Simulation summary

Calculations on orthorhombic SrGa<sub>2</sub>B<sub>2</sub>O<sub>7</sub> [#63] with DFT-HSE06 yield a calculated smallest direct gap of 6.12 eV, a mass density of 4.25 g/cc and a ΔE vs. competing phases of 2 meV/atom.

Calculations on monoclinic Rb<sub>2</sub>Li<sub>2</sub>CeTe<sub>4</sub> [#12] with DFT-HSE06 yield a calculated smallest direct gap of 1.52 eV, a calculated SOC-corrected band gap of 1.04 eV and a calculated direct gap E<sub>g</sub>,dir with spin-orbit coupling included of 1.30 eV.

Calculations on monoclinic BaCaMnF<sub>7</sub> [#14] with DFT-HSE06 yield a calculated smallest direct gap of 3.91 eV.

Calculations on Ta2O4(CO3) [P21/c] with r2SCAN+rVV10 yield a calculated smallest direct gap of 3.52 eV.

Calculations on orthorhombic AgNiPS<sub>4</sub> [#62] with r2SCAN+rVV10 yield a calculated smallest direct gap of 0.78 eV.

Calculations on hexagonal ordered W<sub>0.75</sub>Mo<sub>0.25</sub>S<sub>2</sub> [#187] with DFT-HSE06 yield a calculated smallest direct gap of 1.87 eV. When W0.75Mo0.25S2 (alloy, P63/mmc) is measured, the band gap is 2.27 eV (1 layer, 300 K, scanning tunnelling spectroscopy).

With DFT-HSE06, we obtain for LiLaSe2 [R-3m] a calculated smallest direct gap of 3.21 eV and a calculated SOC-corrected band gap of 2.33 eV.

With DFT-HSE06, we obtain for tetragonal CuBe<sub>2</sub>InSe<sub>4</sub> [#82] a calculated smallest direct gap of 2.11 eV, a mass density of 5.18 g/cc and a ΔE vs. competing phases of 23 meV/atom.

Calculations on hexagonal Mg<sub>3</sub>VS<sub>4</sub> [#187] with DFT-HSE06 yield a calculated smallest direct gap of 3.20 eV.

With DFT-HSE06, we obtain for rhombohedral AlTi<sub>4</sub>S<sub>8</sub> [#166] a calculated smallest direct gap of 0.37 eV.

Calculations on monoclinic BiTeO<sub>4</sub>F [#12] with DFT-HSE06 yield a calculated smallest direct gap of 3.63 eV, a calculated SOC-corrected band gap of 3.37 eV and a calculated direct gap E<sub>g</sub>,dir with spin-orbit coupling included of 3.37 eV.

Calculations on cubic barium metatitanate with DFT-HSE06 yield a calculated smallest direct gap of 3.32 eV. Experimentally, it has a band gap of 3.41 eV (thermal gap from high-temperature equilibrium conductivity (above 600 C), conductivity minimum vs PO2).